DFT results

PBEsol predicts that NiPdSb2 (P-3m1) has an energy of formation of -0.4 eV/atom.
r²SCAN gives EuGaSi (P63/mmc) a density of 6.27 g/cm³, a cohesive energy of 3.87 eV/atom and a states at Fermi level of 0.50 per eV per atom.
r²SCAN+rVV10 gives Bi2Cs2Se6Th (P-31m) a density of 5.75 g/cm³, an energy above competing phases of 8 meV/atom and a cohesive energy of 3.88 eV/atom.
r²SCAN+rVV10 predicts that AgCl5Li2Na2 (Immm) has a net moment of 0.0 μB/atom.
r²SCAN+rVV10 predicts that AlBaGeH (P3m1) has a theoretical Kane energy of the transition across the least direct gap of 1.14 eV.
r²SCAN predicts that Co2HfZn (Fm-3m) has a shear modulus of 74 GPa and a Young's modulus of 189 GPa.
When N5NbSr5 (Pbcm) is measured, the volume is 19.22 Å³/atom (diffraction). HSE06 predicts that N5NbSr5 (Pbcm) has a volume of 19 Å³/atom.
Experimentally, BaMn2O3 (Immm) has an ordered moment of 4.7 μB (for Mn, roughly, at 3 K, by neutron diffraction, on a powder). r²SCAN+U predicts that BaMn2O3 (Immm) has a largest atomic moment of 4.03 μB, a magnetisation of 0.00 T and a lead of parallel spins over the best other order of -79 meV per magnetic atom.
RPBE+D3 predicts that AuCs (Pm-3m) (+1.2% (110) biaxial strain) has a hole mass (harmonic mean over directions) of 0.327 m_e, an energy relative to the unstrained cell of 0.461 meV/atom and a mean in-plane stress, positive in tension of 0.147 GPa.
a learned potential, on a structure that the potential relaxed and DFT didn't gives GePtS3 (Pmma) a volume by a learned potential, on a structure that it relaxed and DFT didn't of 20.89 Å³ per atom, a formation energy by a learned potential, on a structure that it relaxed and DFT didn't of -0.427 eV per atom and an energy above rivals by a learned potential, on a structure that it relaxed and DFT didn't of 52 meV per atom.
r²SCAN gives FeN3Nb3 (Pmma) a largest atomic moment of 3.30 μB, a magnetisation of 0.00 T, a size of the spin polarisation at Fermi level of 0.0 % and a lead of parallel spins over the best other order of -97 meV per magnetic atom.
r²SCAN gives LaAlSi2 (P-3m1) an energy of formation of -0.6 eV/atom.
In the lab, Y (P63/mmc) shows a resistivity of 35.5 μΩ cm (α, single crystal, along c, 298 K) and an electron–phonon coupling constant of 0.3 (α). PBEsol predicts that hcp Y has a lowest optical phonon at the zone centre (negative if imaginary) of 89.56 cm⁻¹, a resistivity from phonons at 300 K (along c) of 32.77 μΩ cm, an electron-phonon coupling constant λ of 0.671 and an electrons' mean free path at 300 K of 2.159 nm.
Experiment gives CSi (F-43m) a hole mass of 0.45 m_e (3C). PBE+D3 predicts that β-CSi (remark: doubtful) has a hole mass (harmonic mean over directions) of 0.492 m_e.
PBEsol gives Si2TaTi (P4/mmm) a lowest optical phonon at the zone centre (negative if imaginary) of 85.35 cm⁻¹.
r²SCAN+rVV10 predicts that Cl6Cr5O9 (Pm) has a density of 2.54 g/cm³, an energy above competing phases of 95 meV/atom and a cohesive energy of 4.24 eV/atom.
perturbation theory (r²SCAN) gives zinc-blende AsGa (temperature: 300, bands: hse06, carriers: electrons, doping: 19) an electronic permittivity, as AMSET was given it of 11.6.
Measurements on OsP2 (Pnnm) find an optical gap of 1.2 eV (ceramic, 298 K, diffuse reflectance). B3PW91 predicts that marcasite-type OsP2 has a theoretical band gap of 1.9 eV.
r²SCAN+U gives LiCoPO4 (Cmcm) a density of 3.89 g/cm³.
As measured, Zr3GeO8 (I-42m) has a volume of 10.91 Å³/atom (diffraction). rigid-ion Morse (force field) gives Zr3GeO8 (P4/mmm) a volume of 11 Å³/atom.
PET-OMat-S+D3(BJ) (machine-learned potential) predicts that a two-dimensional crystal of InSb3Se3Te3 (Pm) (number of layers: 2) has a cleavage energy of 0.4 J/m2.
When Fe2SiO4 (Fd-3m) is measured, the volume is 9.98 Å³/atom (293 K, diffraction). PBE gives gamma-Fe2SiO4 (Fd-3m) a volume of 10 Å³/atom.
HSE06, of the electrons alone, at long wavelengths predicts that LuNbO6Ti (R3) has a birefringence of 0.138 and a refractive index of 2.158.
As measured, BaGa2Se6Sn (trigonal, R3) has a band gap of 1.95 eV. HSEsol predicts that BaGa2Se6Sn (P1) has a theoretical band gap of 2.5 eV.
r²SCAN+rVV10 predicts that AlSiTe3 (P-31m) has a density of 4.99 g/cm³, an energy above competing phases of -26 meV/atom and a cohesive energy of 3.54 eV/atom.
PBEsol gives zinc-blende AlAs (F-43m) ((111) plane strained biaxially by +2%, remaining dimensions unchanged) a hole mass (harmonic mean over directions) of 0.213 m_e, an energy relative to the unstrained cell of 9.619 meV/atom and a mean in-plane stress, positive in tension of 3.276 GPa.
r²SCAN gives Ga8Np3Rh3 (Imm2) a density of 10.40 g/cm³, an energy above competing phases of 14 meV/atom, a cohesive energy of 4.37 eV/atom and a states at Fermi level of 0.47 per eV per atom.
Measurements on Ca (Fm-3m) find a volume of 43.93 Å³/atom (298 K, diffraction). PBE+D3(BJ) gives fcc Ca a volume of 40 Å³/atom.
HSE06 predicts that BaOTeZn (P3m1) has a volume of 26 Å³/atom.
Experiment gives ZrH2 (I4/mmm) at ambient pressure a volume of 9.09 Å³/atom (diffraction). r²SCAN gives ε-ZrH2 (I4/mmm) (at 4 GPa) a volume of 9 Å³/atom.
PET-OMAD-S (machine-learned potential) predicts that NbRu2Ti (Fm-3m) has a bulk modulus of 225 GPa.
rev-vdW-DF2 predicts that H2Ti2Zn (I4/mmm) has an energy of formation of -0.4 eV/atom.